Mn3O4 (I41/amd): calculated and measured properties

Lattice thermal conductivity at 300 K. Calculations give 13 W/(m K) with r²SCAN+U and 3.09 W/(m K) with Slack's formula on r²SCAN+U's elastic constants. Experiment gives 7.23 W/(m K) (thermal conductivity, ceramic, 310.9 K, bulk density 4.21 g/cm3).

Cohesive energy. Calculations give 5.24 eV/atom with r²SCAN+rVV10, 5.09 eV/atom with r2SCAN, 4.51 eV/atom with RPA, on the r²SCAN+U structure and 5.07 eV/atom with PBE. Measurements give 3226.6 kJ/mol, or 4.7774 eV per atom (298 K).

Bulk modulus. Calculations give 105 GPa with BEEF-vdW, under hydrostatic pressure, 143 GPa with r2SCAN, 117 GPa with PBE, 123 GPa with PBEsol, Reuss's bound at 300 K, on the crystal relaxed again in that, 128 GPa with vdW-DF3-opt2, under hydrostatic pressure, 90.5 GPa with RPBE, under hydrostatic pressure, 227 GPa with LDA, 112 GPa with vdW-DF2, 125 GPa with rev-vdW-DF2, under hydrostatic pressure, 134 GPa with PBEsol, 129 GPa with B3LYP, 141 GPa with PBE0, 96.4 GPa with BLYP, under hydrostatic pressure and 105 GPa with vdW-DF2, Reuss's bound, as under hydrostatic pressure. In the lab it is 137.4 GPa.

Formation energy. Calculations give -1.747 eV/atom with BEEF-vdW, with its ensemble's spread, -1.745 eV/atom with rev-vdW-DF2, -2.061 eV/atom with r²SCAN+U, -1.989 eV/atom with PBE0, -1.579 eV/atom with PBEsol, -2.125 eV/atom with r²SCAN+rVV10, -2.137 eV/atom with B3LYP, -1.866 eV/atom with MS2, -2.083 eV/atom with r2SCAN, -2.129 eV/atom with r²SCANh, -2.075 eV/atom with SCAN, -1.972 eV/atom with HSE06, -1.607 eV/atom with PBE and -2.021 eV/atom with PBE+U. Experiment gives -1387 kJ/mol, or -2.054 eV/atom (formation enthalpy, 298 K).

Lattice constant a. Calculations give 5.754 Å with PBE, 5.692 Å with AM05, 5.738 Å with r²SCAN0, 5.795 Å with BEEF-vdW, 5.662 Å with PBEsol, 5.743 Å with r²SCANh, 5.727 Å with vdW-DF3-opt2, 5.735 Å with rev-vdW-DF2, 5.748 Å with r2SCAN, 5.744 Å with PBE0, 5.799 Å with RPBE, 5.745 Å with HSE06, 5.744 Å with revTPSS and 5.86 Å with vdW-DF2. Experiment gives 5.76 Å (hausmannite).

Volume. Calculations give 11.31 Å³/atom with PBE, 11.08 Å³/atom with revTPSS, 11.12 Å³/atom with r2SCAN, 11.65 Å³/atom with BEEF-vdW, 11.91 Å³/atom with vdW-DF2, 11.23 Å³/atom with HSE06, 10.74 Å³/atom with PBEsol, 11.23 Å³/atom with PBE0, 11.08 Å³/atom with r²SCAN0, 11.51 Å³/atom with LAK, 11.54 Å³/atom with B3LYP, 11.69 Å³/atom with revPBE, 11.02 Å³/atom with rev-vdW-DF2 and 11.09 Å³/atom with r²SCAN+D4. Measurements give 11.22 Å³/atom (diffraction) and 11.21 Å³/atom (diffraction).